First-principles data

r2SCAN+rVV10 run on Al2InSb3 (Cc, monoclinic) finished: closest Al–Sb contact distance = 2.66 angstrom, closest In–Sb contact distance = 2.80 angstrom
r2SCAN shifted to the HSE06 gap run on Ca(OH)Br (P63mc) finished: photon energy at which the direct absorption coefficient reaches 1 μm⁻¹ = 5.81 eV, calculated onset–gap separation (E_onset − E_gap) = 0.03 eV, photon energy at which the direct absorption coefficient reaches 10 μm⁻¹ = 6.85 eV, direct optical absorption coefficient α at λ = 589 nm = 0.00 per μm, ideal PCE at 0.5 μm absorber thickness (direct transitions only) = 0.0 %
r2SCAN run on SrMg4Ge3 (P4/mmm) finished: shortest Ge–Ge bond length = 2.55 angstrom, closest Mg–Ge contact distance = 2.73 angstrom, closest Sr–Ge contact distance = 3.45 angstrom
optB88-vdW run on WSnTe4 (Cm) finished: density of states N(E) averaged over approximately EF ± 0.2 eV = 0.539 states/eV per atom
r2SCAN+U run on CaF8LiU (I-4, tetragonal), for T = 300 K finished: heat-carrier mean free path (median) = 22 nm, median velocity of the phonons responsible for heat conduction = 2.2 km/s, median relaxation time of heat-carrying phonons = 8.0 ps
r2SCAN run on AlCu5Pt4 (P-1, triclinic) finished: EFG Vzz (Al) = 2.17 ×10²¹ V/m², EFG asymmetry (Al) = 0.25, magnitude of the Al quadrupole coupling constant = 7.70 MHz, maximum aluminum nuclear quadrupole resonance (NQR) frequency = 2.28 MHz
PBEsol run on Ni2PdRuSi8 (P4/mmm, tetragonal) finished: lowest zone-center optical phonon frequency (negative if imaginary) = 116.9 1/cm, phonon contribution to the basal-plane electrical resistivity at 300 K = 16.30 μΩ·cm, 300 K lattice-scattering resistivity along c = 20.07 μΩ·cm, EPC constant λ = 0.307, electron mean free path at 300 K = 12.10 nm
PET-OMAD-S (machine-learned potential) run on In6N3PAs2 (P31m) finished: elastic stiffness c44 = 20.67 GPa, Poisson's ratio (Voigt–Reuss–Hill average) = 0.343, calculated Vickers hardness (empirical relation) = 4.149 GPa, aggregate compressional wave velocity VP = 4.373 km/s, transverse wave speed cT in a polycrystalline solid = 2.136 km/s, θD from elastic constants = 259.1 K
r2SCAN run on Cu7Ni4Rh (P-1, triclinic) finished: average volume per atom = 11 Å³ per atom
PBEsol run on AgPd5V2 (I4/mmm, tetragonal), in the unit cell of V2NiPd5 (remark: without LO-TO splitting) finished: ω_max(Γ) = 282 1/cm
r2SCAN run on FeMoRuZn (F-43m, cubic) finished: L* = 81, a* (CIELAB colour) = -2, CIE b* = -2, C* (CIELAB color) = 2
r2SCAN run on CsMg4P2Sb (P4/mmm, tetragonal) finished: elastic stiffness c33 = 42.17 GPa, elastic stiffness c44 = 8.07 GPa, Poisson's ratio (Voigt–Reuss–Hill average) = 0.252, aggregate compressional wave velocity VP = 4.082 km/s, transverse wave speed cT in a polycrystalline solid = 2.351 km/s, θD from elastic constants = 256.9 K
r2SCAN run on AlCu2NiS4 (C2, monoclinic) finished: 3d-projected local density of states at the Fermi level per eV per copper atom = 0.45, 3d-projected local density of states at the Fermi level per eV per nickel atom = 0.62, 3p-projected local density of states at the Fermi level per eV per aluminum atom = 0.038, 3p-projected local density of states at the Fermi level per eV per sulfur atom = 0.37
r2SCAN+rVV10 run on BiBr4Li (P2/c, monoclinic) finished: average volume per atom = 29 Å³ per atom
r2SCAN run on CuPdPtTa (I-4m2, tetragonal) finished: electron occupation of the 3d subshell per copper atom = 9.7, DOS-weighted average of E − EF over occupied Cu 3d states = -3.43 eV
rVV10 run on WMo2STe3Se2 (Cm), -1.5% biaxial strain in the (001) plane finished: lowest zone-center optical phonon frequency (negative if imaginary) = 78.86 1/cm
r2SCAN+rVV10 run on indium zinc gallium oxide glass (Zn/(In+Zn+Ga) = 0.36, Ga/(In+Zn+Ga) = 0.26) (remark: a learned potential made the glass) finished: harmonic cV at 100 K = 0.196 J/(g K), harmonic cV at 150 K = 0.281 J/(g K), harmonic cV at 200 K = 0.346 J/(g K), harmonic cV at 250 K = 0.393 J/(g K), harmonic cV at 300 K = 0.427 J/(g K), harmonic cV at 400 K = 0.470 J/(g K)
r2SCAN run on O4WZn2 (C2/c, monoclinic) finished: average volume per atom = 13 Å³ per atom
GFN1-xTB (tight binding) run on C2N2TaTi3 (P4/mmm, tetragonal) finished: lowest zone-center optical phonon frequency (negative if imaginary) = 171.0 1/cm
HSE06 with spin–orbit coupling run on ordered ZnSe0.8S0.2 (R3m, rhombohedral), conduction electrons finished: Seebeck coefficient S at T = 600 K and doping concentration 1e+18 cm⁻³ = -343 uV/K, Seebeck coefficient S at T = 600 K and doping concentration 1e+19 cm⁻³ = -161 uV/K, Seebeck coefficient S at T = 600 K and doping concentration 1e+20 cm⁻³ = -47 uV/K
r2SCAN run on Ho2Pt (Pnma), (011) surface finished: surface energy σ = 1.2 J/m²
r2SCAN+rVV10 with HSE06 band edges run on Ag14Mg2Te9 (P-1, triclinic), Mg vacancy defect (Vac_Mg), under the most favorable growth conditions for the defect finished: formation energy for EF in the middle of the band gap = -0.32 eV
r2SCAN run on La2AgGa3 (P3m1) finished: electron occupation of the 4s subshell per gallium atom = 1.1, DOS-weighted average of E − EF over occupied Ga 4s states = -6.34 eV, electron occupation of the 4p subshell per gallium atom = 2.1, DOS-weighted average of E − EF over occupied Ga 4p states = -2.15 eV
GFN1-xTB (tight binding) run on Ag7Au (C2/m) (remark: without LO-TO splitting) finished: ω_max(Γ) = 159 1/cm
r2SCAN+rVV10 run on ordered Ta0.5Nb0.5Se2 (P-6m2, hexagonal) finished: magnetic polarization J = 0.14 T, DOS spin polarization at EF = -39 %
r2SCAN run on NbPt3 (P21/m), at 10 GPa finished: cell parameter a = 4.844 angstrom, unit-cell parameter b = 5.510 angstrom, c-axis lattice parameter = 9.241 angstrom, calculated density = 18.58 g/cm^3, average nearest-neighbor distance = 2.733 angstrom, shortest Nb nearest-neighbour distance = 2.710 angstrom; vs experiment: NbPt3 (P21/m): b = 5.537 Å (on the paper's own axes)
r2SCAN with spin–orbit coupling run on CrIr2Ni (Pmmm, orthorhombic) finished: m_orb(Cr) for M ∥ c = 0.079 Bohr magnetons, orbital moment μL of Cr for b-axis magnetisation = 0.026 Bohr magnetons, orbital moment μL of Ni for b-axis magnetisation = 0.039 Bohr magnetons
HSE06 run on C18H28CoN14O2S2 (P-1, triclinic) finished: calculated lowest direct bandgap = 3.93 eV
r2SCAN run on Mg2Ir2Ge (Immm), (001) surface, ending in Mg over Ir2Ge finished: workfunction = 3.0 eV
r2SCAN+rVV10 run on CaH4O4P2 (C2/c, monoclinic) finished: linear pressure coefficient of Eg = -210 meV/GPa, calculated V(dE_g/dV) = 4.14 eV, calculated V(∂Eg^dir/∂V) = 4.30 eV, B = 19.7 GPa
PBEsol run on Al2O4Zn spinel (Fd-3m, cubic), biaxial ε∥ = -1%, (110) plane finished: lowest zone-center optical phonon frequency (negative if imaginary) = 188.3 1/cm, mean high-frequency relative permittivity = 3.468, zero-frequency electronic refractive index (directional average) = 1.862; vs experiment: unstrained Al2O4Zn (spinel, Fd-3m): refractive index 1.805 (at 589 nm)
PBEsol run on BaSi2 (P6/mmm, hexagonal), uniaxial strain ε = -1% along [11-20] finished: lowest zone-center optical phonon frequency (negative if imaginary) = -82.59 1/cm